orthorhombic sodium tantalum oxide (NaTa₃O₈) [Ibam, #72] was studied in HSE06, where its theoretical band gap equals 4.27 eV. Within HSE06, rhombohedral Ba₂PbB₆O₁₂ [R-3, #148] is found to have a theoretical band gap of 5.36 eV. Within PBEsol, tetragonal Rh-Pt compound Rh₅Pt₄ [I4/mmm, #139] (uniaxially strained by -0.75% along [110]) is found to have a theoretical band gap of 0.00 eV. Within HISS+SOC, orthorhombic ZrS₂ (zirconium disulfide) [Pca2₁, #29] is found to have a theoretical band gap of 2.10 eV. In the lab, ZrS2 (phase not stated) shows a band gap of 1.68 eV (single crystal, 298 K, indirect, E perpendicular to c, optical transmission). Within HSE06, orthorhombic lithium barium dysprosium telluride (LiBaDyTe₃) [Cmcm, #63] (remark: 4f levels left out) is found to have a theoretical band gap of 1.51 eV. rhombohedral potassium calcium aluminum hydride (K₄CaAl₂H₁₂) [R-3m, #166] was studied in HSE06, where its theoretical band gap equals 4.00 eV. Within HSE06, Sr2AgInP2H2 [P-4m2] is found to have a theoretical band gap of 1.20 eV. hexagonal palladium vanadium sulfide (PdV₄S₈) [P6₃/mmc, #194] was studied in HSE06, where its theoretical band gap equals 0.00 eV. Within r²SCAN, rhombohedral lithium samarium yttrium selenide (Li₄Sm₃YSe₈) [R-3m, #166] (remark: 4f levels left out) is found to have a theoretical band gap of 1.82 eV. tetragonal Sc-Zn-Ga compound ScZnGa₂ [P4/mmm, #123] was studied in LDA, where its theoretical band gap equals 0.00 eV. AlGa4PAs4 [R3m] (at 2 GPa) was studied in DD-RSH-CAM, where its theoretical band gap equals 1.90 eV. Within HSE06+D3, YNiSb [F-43m] is found to have a theoretical band gap of 0.47 eV. Within HSE06, La2Cu2O2TeS [P4mm] is found to have a theoretical band gap of 2.30 eV. Within HSE12s, trigonal lutetium oxide (Lu₂O) [P-3m1, #164] is found to have a theoretical band gap of 0.00 eV. rhombohedral ScSb₃Te₆ [R-3m, #166] was studied in DD-r²SCANH with spin-orbit coupling, where its theoretical band gap equals 0.78 eV. trigonal Zr-Co-Zn compound ZrCo₈Zn₃ [P3m1, #156] was studied in r²SCAN, where its theoretical band gap equals 0.00 eV. tetragonal rubidium rhodium oxide (Rb₄RhO₅) [I4, #79] was studied in HSE06, where its theoretical band gap equals 2.09 eV. Within HSE06, K2SnS4 [C2/m] is found to have a theoretical band gap of 2.75 eV. monoclinic cesium rubidium thallium iodide (Cs₂RbTl₃I₆) [C2/m, #12] ((001)-plane biaxial strain: -1.2%) was studied in GLLB-SC, where its theoretical band gap equals 5.41 eV. tetragonal Pb₅S₂SeTe₂ [I4mm, #107] ((110)-plane biaxial strain: +2%) was studied in PBEsol, where its theoretical band gap equals 0.60 eV. chalcopyrite lithium indium selenide [I-42d, #122] was studied in RS-DDH, where its theoretical band gap equals 2.86 eV. Experiment gives LiInSe2 (Pna21) a band gap of 2.85 eV. Within HSE06, Na2PtCl2F4 [C2/m] is found to have a theoretical band gap of 3.68 eV. Within r²SCAN, monoclinic silver bismuth sulfide (AgBi₃S₅) [C2/m, #12] is found to have a theoretical band gap of 0.74 eV. Measurements on it find a band gap of 0.6 eV (polycrystal, 295 K, diffuse reflectance absorption edge). rhombohedral Rb₇InGe₈Te₁₂ [R3, #146] was studied in HSE06, where its theoretical band gap equals 1.49 eV. monoclinic InGaBAlP₄ [Pm, #6] (uniaxial [001] strain of -3.6%, laterally clamped) was studied in PBEsol, where its theoretical band gap equals 0.55 eV. cubic Sr-Hg-Sn compound SrHgSn [F-43m, #216] was studied in r²SCAN+rVV10, where its theoretical band gap equals 0.00 eV. orthorhombic scandium zirconium nitride (Sc₂ZrN) [Immm, #71] was studied in AM05, where its theoretical band gap equals 0.00 eV. Within rVV10, triclinic C₁₂H₂₄N₂Te₂ [P-1, #2] is found to have a theoretical band gap of 0.86 eV. Within PBEsol, monoclinic Rh-Cu compound Rh₃Cu₇(110) [C2/m, #12] (10.5 Å slab) is found to have a theoretical band gap of 0.00 eV. tetragonal PbZrO₃ (PZO) [P4mm, #99] was studied in GW (G0W0@r²SCAN), where its theoretical band gap equals 3.46 eV. BaCaNiF6 [P-31c] was studied in HSE06, where its theoretical band gap equals 6.59 eV. monoclinic potassium cadmium palladium chloride (KCdPdCl₆) [C2, #5] was studied in HSE06, where its theoretical band gap equals 1.96 eV.